With CHGNet 0.3.0 (machine-learned potential), we obtain for Cu2 Sb2 Sr1 (P4/nmm, no. 129) a volume of 23 Å³/atom.

Calculations on Co1 O6 Sb1 Sr2 (P-1, no. 2) with DFT (r2SCAN) yield a volume of 12 Å³/atom.

With r²SCAN+rVV10, we obtain for Cl4 Mn1 O2 Re1 (I4/m, no. 87) a volume of 21 Å³/atom.

With DFT-PBEsol, we obtain for ordered Si0.5Sn0.5 (R-3m, no. 166) a volume of 27 Å³/atom.

With r²SCAN+rVV10, we obtain for Ga1 Ni1 Zr1 (P-62m, no. 189) a volume of 15 Å³/atom.

With DFT-PBEsol, we obtain for Ca1 Cd2 P2 (P-3m1, no. 164) a volume of 22 Å³/atom. Experiment gives it a volume of 22.28 Å³/atom (diffraction).

With hybrid DFT (HSE06), we obtain for As1 Cu1 K1 O4 (I-4, no. 82) a volume of 15 Å³/atom.

With DFT-PBEsol, we obtain for alpha-GeTe (+1.6% biaxial strain in the (0001) plane) a volume of 27 Å³/atom. Experiment gives unstrained GeTe (Fm-3m) a volume of 27.16 Å³/atom (diffraction).

With r²SCAN+rVV10, we obtain for Bi2 Ge3 Te6 (R3m, no. 160) a volume of 30 Å³/atom. When it is measured, the volume is 28.37 Å³/atom (diffraction).

With revPBE, we obtain for B2 RuAl (Pm-3m, no. 221) a volume of 14 Å³/atom. In experiments on RuAl (Pm-3m), the volume is 13.39 Å³/atom (diffraction).

With r²SCAN+rVV10, we obtain for Al(SCN)S (P-1) a volume of 17 Å³/atom.

With DFT (r2SCAN), we obtain for Co2 Mg1 Ni2 Y1 (Imm2, no. 44) a volume of 14 Å³/atom.

Calculations on Ir1 O4 W1 (P2_1/c, no. 14) with DFT-PBEsol yield a volume of 11 Å³/atom.

Calculations on Ge1 Mg6 N2 Se1 (P4/mmm, no. 123) with hybrid DFT (HSE06) yield a volume of 15 Å³/atom.

Calculations on ordered In0.5Ga0.5Sb (Cm, no. 8) (Cm order with 54% unlike pairs) with DFT (LDA) yield a volume of 31 Å³/atom.

With DFT-PBEsol, we obtain for ScF3 (Pm-3m) a volume of 16 Å³/atom. In the lab, it shows a volume of 16.15 Å³/atom (300 K, diffraction).

With PET-OMat-S (machine-learned potential), we obtain for Be1 S2 Se1 Zn2 (P3m1, no. 156) a volume of 19 Å³/atom.

With DFT (r2SCAN), we obtain for Al4 Ca1 Ni1 (Cmcm, no. 63) a volume of 17 Å³/atom.

With r²SCAN+U, we obtain for Fe1 O1 (P-1, no. 2) a volume of 10 Å³/atom. In the lab, Fe1 O1 (R-3m) shows a volume of 10.04 Å³/atom (12 K, diffraction).

With r²SCAN+U, we obtain for Co2 Cs1 K1 O4 (P4mm, no. 99) a volume of 16 Å³/atom.

With DFT (r2SCAN), we obtain for P1 Pa1 Pt1 (P-6m2, no. 187) a volume of 19 Å³/atom.

Calculations on La1 Sr3 (Pm-3m, no. 221) with DFT-PBEsol yield a volume of 46 Å³/atom.

With AM05, we obtain for In3PAsSb (Imm2) (+0.75% biaxial strain in the (001) plane) a volume of 30 Å³/atom.

Calculations on B1 F5 Pd1 (P2_1, no. 4) with DFT (r2SCAN) yield a volume of 15 Å³/atom.

With PET-OMAD-S (machine-learned potential), we obtain for ordered InSb0.25As0.75 (P-43m, no. 215) a volume of 30 Å³/atom.

Calculations on ZrCoSn (P-62m) with r²SCAN+rVV10 yield a volume of 17 Å³/atom. In experiments on it, the volume is 17.48 Å³/atom (diffraction).

With DFT (r2SCAN), we obtain for Al1 Cu3 (P-6m2, no. 187) a volume of 12 Å³/atom.

Calculations on C2 Hf1 Nb1 (P4/mmm, no. 123) with DFT-PBE yield a volume of 12 Å³/atom.

Calculations on diamond-cubic Ge (Fd-3m) with MACE-MPA-0 (machine-learned potential) yield a volume of 23 Å³/atom. When it is measured, the volume is 22.63 Å³/atom (298 K, diffraction).

With PET-OMAD-S (machine-learned potential), we obtain for Mo1 N4 Zr3 (P-6m2, no. 187) a volume of 11 Å³/atom.

With DFT (r2SCAN), we obtain for C2H (P-3m1, no. 164) a volume of 6 Å³/atom.

With DFT-PBEsol, we obtain for tetragonal SiS2 (I-42d) (-3% biaxial strain in the (001) plane) a volume of 21 Å³/atom. Experimentally, unstrained SiS2 (I-42d) has a volume of 21.34 Å³/atom (diffraction).